The ionization energy of magnesium is 7.65 eV.

In the gas phase, zirconium has an ionization energy of 6.63 eV as a free atom.

The element Lr has an ionization energy of 4.96 eV.

The ionization energy of the helium atom is 24.59 eV.

Krypton has an ionization energy of 14.00 eV.

The element rhenium has an ionization energy of 7.83 eV.

The measured ionization energy of technetium is 7.12 eV.

For iron, the ionization energy is 7.90 eV.

Ruthenium has an ionization energy of 7.36 eV.

Silver's ionization energy is 7.58 eV.